Calculated properties

With DFT (r2SCAN), we obtain for Zn4AgLiAu6 (I4/mmm, #139) a D(E) averaged from about 0.4 eV below to about 0.4 eV above E_F of 0.244 states/eV per atom and an excess enthalpy over a mechanical mixture of P4/mmm Au3AgZn2 and P4/mmm Au3LiZn2 of -0.045 meV/atom. Calculations on SiSeS (P21/c) (anion: S) with r²SCAN+rVV10 yield a ΔE_rxn for hydrolytic decomposition yielding H2S of -1.18 eV per H₂O. Calculations on SnGa2Sr8 (C2/m, #12) with DFT (r2SCAN) yield a zz component of the Ga electric-field-gradient tensor in its principal axis system of -4.35 ×10²¹ V/m², a Ga-site field-gradient asymmetry parameter of 0.78, an unsigned quadrupole coupling constant (QCC) of Ga of 18.0 MHz, a highest Ga NQR frequency of 9.86 MHz, a zz component of the Sn electric-field-gradient tensor in its principal axis system of 7.63 ×10²¹ V/m² and a Sn-site field-gradient asymmetry parameter of 0.03. Calculations on HfGe2 (Fddd, #70) with DFT (r2SCAN) yield a lowest optical-branch frequency at the BZ center (negative for an imaginary mode) of 95.27 cm-1. Calculations on holes in KLiTe (P4/nmm) with r²SCAN+SOC yield a S at carrier concentration 1e+18 cm⁻³ and T = 900 K of 696 μV K⁻¹, a S at carrier concentration 1e+19 cm⁻³ and T = 900 K of 498 μV K⁻¹, a S at carrier concentration 1e+20 cm⁻³ and T = 900 K of 304 μV K⁻¹ and a S at carrier concentration 1e+21 cm⁻³ and T = 900 K of 141 μV K⁻¹. Calculations on CoFe2Mn (I4/mmm, #139) with DFT (r2SCAN) (remark: doubtful: it relaxed to a cell whose proportions differ from the given one's by over 8%; without LO-TO splitting) yield a highest phonon wavenumber at q = 0 (without LO–TO splitting) of 299 cm-1. With DFT (r2SCAN), we obtain for the (001) surface of GdBi2O4Cl (P4/mmm) (ending in half a plane of Cl over Bi, from the bulk band edges) a surface electron affinity (EA) of 5.18 eV. Calculations on PtNiGe2 (Pmc21, #26) with DFT (r2SCAN) yield a N_3d(E_F) of Ni in states/(eV·Ni atom) of 0.35, a N_5d(E_F) of Pt in states/(eV·Pt atom) of 0.19, a N_4s(E_F) of Ge in states/(eV·Ge atom) of 0.064 and a N_4p(E_F) of Ge in states/(eV·Ge atom) of 0.18. Calculations on vacancy-ordered double perovskite SnRb2Cl6 (ε_[001] = -2%, uniaxial) with hybrid DFT (HSE06) yield a calculated bandgap energy of 3.85 eV. Measurements on unstrained SnRb2Cl6 (Fm-3m) find an optical gap of 4.42 eV (powder, diffuse reflectance). With DFT (r2SCAN), we obtain for Li2PtO6H6 (P21/c, #14) a shortest O–H distance of 0.97 angstrom, a shortest Li–O distance of 1.91 angstrom and a shortest Pt–O distance of 2.01 angstrom. With r²SCAN+rVV10, we obtain for La6GeSe4 (Cmcm, #63) a μ_Ge of -0.04 μ_B. Calculations on Mn3TaS8 (R-3m, #166) with PBEsol+DMFT yield a max. long-lived d moment (PM state) of 2.935 μ_B and a maximum equal-time d-shell moment of 3.212 μ_B. With hybrid DFT (HSE06), we obtain for AlMgLa3SrO8 (Amm2, #38) a magnetic moment per atom of 0.00 Bohr magnetons per atom. With MS-B86bl, we obtain for HfNi4Al3 (P4/mmm) an enthalpy of formation of -0.63 eV per atom. With DFT (r2SCAN), we obtain for AlSc4C2S (P-6m2, #187) a mean atoms-in-molecules (AIM) basin volume for Sc of 10.5 Å3, a mean atoms-in-molecules (AIM) basin volume for Al of 32.6 Å3, a mean atoms-in-molecules (AIM) basin volume for C of 17.9 Å3 and a mean atoms-in-molecules (AIM) basin volume for S of 22.8 Å3. With DFT (r2SCAN), we obtain for Nb4KO6 (P4/mmm, #123) a spectral position of the reflectivity minimum of 510 nm and a reflectance at the dip minimum of 36 %.